DFT results

DFT-r2SCAN run on Y2PtGe2 (P4/mbm) finished: unscreened plasma energy of free electrons = 2.48 eV, least unscreened plasma energy over polarisations = 2.35 eV, lowest plasmon = 15.06 eV, sunlight absorbed by an opaque piece = 51 %, daylight through a 10 nm film = 24 %, width of hyperbolic range = 0.00 eV
DFT-PBEsol run on Fe5Si3 (I4/mcm) finished: density = 6.94 g/cm³, energy above competing phases = 69 meV/atom, states at Fermi level = 0.71 per eV per atom; vs experimental value: Fe5Si3 (hexagonal, P63/mcm): density = 6.55 g/cm³
DFT-r2SCAN run on La2RhGa10 (I4/mmm) finished: nearest neighbours (Ga–Ga) = 2.44 Å, nearest neighbours (Rh–Ga) = 2.54 Å, nearest neighbours (La–Ga) = 3.24 Å
r2SCAN+rVV10 run on In2TeS5 (P1) finished: bulk modulus = 22 GPa
r2SCAN + spin-orbit coupling run on SrCaO2 (P4/mmm), electrons finished: Seebeck coefficient at 300 K (doping 1e+18 per cm³) = -527 μV/K, Seebeck coefficient at 300 K (doping 1e+19 per cm³) = -330 μV/K, Seebeck coefficient at 300 K (doping 1e+20 per cm³) = -149 μV/K, Seebeck coefficient at 300 K (doping 1e+21 per cm³) = -39 μV/K
r2SCAN+rVV10 run on ErMg(110) [Pm-3m] grown on GeSb2Te4(0001) [R-3m] (remark: this method failed a lab check: work of separation) finished: work of separation = 1.71 J/m²
DFT-r2SCAN run on B4AsP3 (P-43m), temperature: 300 finished: lattice thermal conductivity along c at 300 K by the Boltzmann equation in r2SCAN = 334.90 W/(m K)
r2SCAN+rVV10 run on Rb3Ce2SnS6 (C2/m) finished: states at the Fermi level = 0.93 per eV per atom
DFT-r2SCAN run on Mn3WN4 (Pmn21) finished: net magnetic moment = 0.0 μB/atom
DFT-r2SCAN run on Sr3CaSn4O12 (Pm) finished: r2SCAN gap without the coupling = 2.76 eV
r2SCAN+rVV10 run on Ge3Te2Se (P3m1) finished: hole mass (in the ab plane) = 0.23 m_e, hole mass (along c) = 0.72 m_e
DFT-r2SCAN run on BaInAl (C2/m) finished: unscreened plasma energy of free electrons = 2.03 eV, least unscreened plasma energy over polarisations = 1.59 eV, lowest plasmon = 10.75 eV, sunlight absorbed by an opaque piece = 43 %, daylight through a 10 nm film = 16 %, width of hyperbolic range = 0.00 eV
HSEsol run on YScN2 (Pmmm) finished: computed widest gap near the Fermi level = 0.908 eV, computed gap between filled and empty levels = 0.908 eV
DFT-r2SCAN run on La3AgGeS7 (P63) finished: highest phonon frequency = 430 cm-1, highest longitudinal phonon frequency at gamma = 430 cm-1, mean phonon frequency = 187 cm-1, Debye temperature of the mean phonon frequency = 360 K, widest phonon gap = 65 cm-1, zero point energy = 34.9 meV/atom
DFT-r2SCAN run on LaScPt2Sn2 (P-3m1) finished: volume = 22 Å³/atom
DFT-r2SCAN run on Tc2FeGa3 (P4/mmm), (110) surface finished: work function = 4.3 eV
DFT-r2SCAN run on Sc2Mn2C3 (C2/m) finished: volume = 12 Å³/atom
PET-MAD-S 1.6 (machine-learned potential) run on B19 AuCd (Pmma) finished: volume = 19 Å³/atom; vs experimental value: volume = 18.27 Å³/atom (diffraction)
DFT-r2SCAN run on AlW4S8 (F-43m) finished: volume = 18 Å³/atom
r2SCAN+rVV10 run on SrLaO2I (Cmcm) finished: energy above hull = 0.0 meV/atom, cohesive energy = 5.78 eV/atom, density = 5.34 g/cm³, formation energy with spin-orbit coupling = -3.107 eV/atom
r2SCAN+rVV10 run on NaNdSe2 (R-3m) finished: rms displacement at 298 K (Na, c) = 0.131 Å, rms displacement at 298 K (Na, perpendicular to c) = 0.145 Å, rms displacement at 298 K (Nd, c) = 0.111 Å, rms displacement at 298 K (Nd, perpendicular to c) = 0.086 Å, rms displacement at 298 K (Se, c) = 0.101 Å, rms displacement at 298 K (Se, perpendicular to c) = 0.095 Å
DFT-r2SCAN run on Pb2OSe (Pnma) finished: nearest neighbours (Pb–O) = 2.34 Å, nearest neighbours (Pb–Se) = 2.86 Å
r2SCAN + spin-orbit coupling run on orthorhombic Sb2Se3 (Pnma), holes (remark: The undoped crystal's own electrons and holes change the coefficient by 10 μV/K or more up to 10¹⁸ per cm³ at 900 K, and the second set's often at heavier doping and lower temperature too. Those values hang on the gap, and on giving electrons and holes the same relaxation time. r2SCAN usually makes a gap too narrow. HSE06 gives these bands a gap of 1.31 eV) finished: Seebeck coefficient at 900 K (doping 1e+18 per cm³) = 353 μV/K, Seebeck coefficient at 900 K (doping 1e+19 per cm³) = 508 μV/K, Seebeck coefficient at 900 K (doping 1e+20 per cm³) = 317 μV/K, Seebeck coefficient at 900 K (doping 1e+21 per cm³) = 146 μV/K
DFT-r2SCAN run on Ca2ScAlSe5 (Cmc21) (remark: without LO-TO splitting) finished: highest zone-center phonon frequency = 439 cm-1